Calculated properties

formula	space group	theory	heat of formation [eV/atom]	experimental value
monoclinic TaBiSr2O6	C2/m	DFT-r2SCAN	-2.75	-
skutterudite IrSb3	-	DFT-r2SCAN	-0.40	formation enthalpy -182 kJ/mol (powder, high-temperature direct synthesis calorimetry)